Simulation summary

HSE06+D3 run on HgP2 [P63/mmc], +3% biaxial strain in the (0001) plane, other dimensions held finished: theoretical band gap = 0.59 eV
r²SCAN run on rhombohedral LaYPd4Sn2 [R-3m] finished: theoretical band gap = 0.00 eV
HSE run on ScAgZnAl [F-43m] finished: theoretical band gap = 0.00 eV
HSE run on monoclinic Ag2Cu2NpS4 [C2/m] finished: theoretical band gap = 1.33 eV
r2SCAN+rVV10 run on KLiCa2Cl6 [R3] finished: theoretical band gap = 6.27 eV
HSE run on Ni3Fe [Pmmn], -3% biaxial strain in the (001) plane finished: theoretical band gap = 0.00 eV
LC-ωPBE run on rhombohedral Ag2TeCl6 [R-3] finished: theoretical band gap = 8.07 eV
r2SCAN+rVV10 run on Cs4USe5 [I4] finished: theoretical band gap = 0.86 eV
DFT-LDA run on normal spinel MgAl2O4 finished: theoretical band gap = 5.48 eV
SOGGA run on SnGe4 [Imma] finished: theoretical band gap = 0.00 eV
HISS run on orthorhombic C2Cl4N3P [Cmcm], ε_biax = +1.5% in the (010) plane finished: theoretical band gap = 5.48 eV
HSE run on orthorhombic Fr2CuAgO4 [Amm2], ε_[100] = +1%, uniaxial finished: theoretical band gap = 2.84 eV
HSE run on BaFe7Sc15InS32 [Cm] finished: theoretical band gap = 1.71 eV
HSE run on rhombohedral Ga3Al2P2Sb3 [R3m] finished: theoretical band gap = 0.85 eV
HLE17 run on orthorhombic BaZn2O3 [Immm], fixed SrZn2O3 cell finished: theoretical band gap = 2.99 eV
HSE run on Ba3SrMg2Si4O14 [Cm], +1% uniaxial strain along [010] finished: theoretical band gap = 6.24 eV
HSE run on CaV2O6 [C2/m], -1.5% uniaxial strain along [010], other dimensions held finished: theoretical band gap = 4.49 eV
HSE run on Si1.889Ge1.111N4 [P6_3/m], random solid solution finished: theoretical band gap = 5.16 eV
HSE run on tetragonal LaAuBi2 [P4/nmm] finished: theoretical band gap = 0.00 eV
r²SCAN run on Ta2Li [P21/m], at 20 GPa finished: theoretical band gap = 0.00 eV
HSE run on monoclinic Cu2CdGeSSe3 [Cm], external pressure of 2 GPa finished: theoretical band gap = 1.16 eV
r2SCAN+rVV10 run on tetragonal FeRh2In [P4/mmm], ε_[100] = -4.5%, uniaxial finished: theoretical band gap = 0.00 eV
HSE run on hexagonal Ti2CuAl3 [P6_3/mmc] finished: theoretical band gap = 0.00 eV
GGA-PBEsol run on orthorhombic Si2CGe [Pmc2_1], (100) in-plane biaxial strain of -1.5%, no out-of-plane cell relaxation finished: theoretical band gap = 0.00 eV
MS-PBEl run on tetragonal WNi3AlGa [P4mm] finished: theoretical band gap = 0.00 eV
GGA-PBEsol run on SbGa3P2As2 [Cm] finished: theoretical band gap = 0.00 eV
HSE run on ZnFe2O4 [P3m1] finished: theoretical band gap = 2.67 eV [measured: ZnFe2O4 (Fd-3m): band gap 1.9 eV (approximate value)]
HSE run on cubic Cu3N finished: theoretical band gap = 0.87 eV [measured: optical gap 1.92 eV (anti-ReO3, UV-vis absorption)]
HSE run on PbCo(SO4)2 [C2/m] finished: theoretical band gap = 4.80 eV
HSE run on triclinic Cu9(PO4)8 [P-1] finished: theoretical band gap = 0.20 eV
AM05 run on Fe2PtPd [Pmmm] finished: theoretical band gap = 0.00 eV
HSE run on triclinic SrGeO3 [P-1] finished: theoretical band gap = 5.25 eV [measured: SrGeO3 (cubic perovskite, Pm-3m): band gap 2.7 eV]